Values from experiment

Experiment gives ZrRh3 (Cu3Au-type, Pm-3m, Z = 1, zirconium-rich end of homogeneity range) a unit cell volume of 60.61 Å³. Experiment gives Rb2TcF6 (P-3m1, Z = 1, single crystal, 200 K, single-crystal X-ray diffraction) a unit cell volume of 145.9 Å³. Experiment gives Mo2N (I41/amd, Z = 4, diffraction) a unit cell volume of 141.1 Å³. Experiment gives BaClI (orthorhombic, Pnma, Z = 4, single crystal, Pnma setting, single-crystal X-ray diffraction) a unit cell volume of 403.8 Å³. Experiments find that GdCuAl3 (I4mm, Z = 2, single crystal, single-crystal X-ray diffraction) has a unit cell volume of 182.2 Å³. Experiments find that BiH16C5Br5N2 (P212121, 116 atoms per cell, 298 K, diffraction) has a unit cell volume of 1572 Å³. Experiments find that AgNbO3 (cubic Pm-3m, Pm-3m, Z = 1, 903 K) has a unit cell volume of 62.09 Å³. Experiments find that H5CNO3 (Pccn, 80 atoms per cell, diffraction) has a unit cell volume of 679.5 Å³. Experiment gives PbFBr (E0_1 type, P4/nmm, Z = 2) a unit cell volume of 133.6 Å³. Experiment gives H3C3N4F3 (P21/c, Z = 4, 153 K, diffraction) a unit cell volume of 558.2 Å³. Experiments find that TiN (fcc, Fm-3m, Z = 4, bulk) has a unit cell volume of 76.23 Å³. Experiment gives CePt2In7 (I4/mmm, 20 atoms per cell) a unit cell volume of 459.5 Å³. Experiment gives Na3CoN6O12 (R-3, hexagonal axes, Z = 3, 293 K, diffraction) a unit cell volume of 784.5 Å³. Experiments find that Gd2Fe17 (Th2Zn17 type, R-3m, hexagonal axes, Z = 3, powder, annealed at 1050 C, Debye-Scherrer X-ray diffraction) has a unit cell volume of 785 Å³. Experiment gives SiO2 (β-cristobalite, P213, 24 atoms per cell) a unit cell volume of 367.1 Å³. Experiments find that Tc (hcp, P63/mmc, 2 atoms per cell, 298 K) has a unit cell volume of 28.61 Å³.